Bi4Ge3O12 [I-43d] by r2SCAN → volume at 300 K 15.57 Å³/atom, density at 300 K 6.99 g/cm³, static bulk modulus 58 GPa, bulk modulus at 0 K 56 GPa, bulk modulus at 300 K 54 GPa, heat capacity at constant pressure at 300 K 372 J/(mol K); vs lab value: volume = 15.22 Å³/atom (diffraction), density = 7.13 g/cm³ (cubic), heat capacity = 374 J/(mol K) (eulytine, single crystal, 300 K)
Co6SrO11 [P6_3/mmc] by r²SCAN+U → volume at 300 K 9.70 Å³/atom, density at 300 K 5.87 g/cm³, static bulk modulus 194 GPa, bulk modulus at 0 K 185 GPa, bulk modulus at 300 K 182 GPa, heat capacity at constant pressure at 300 K 320 J/(mol K)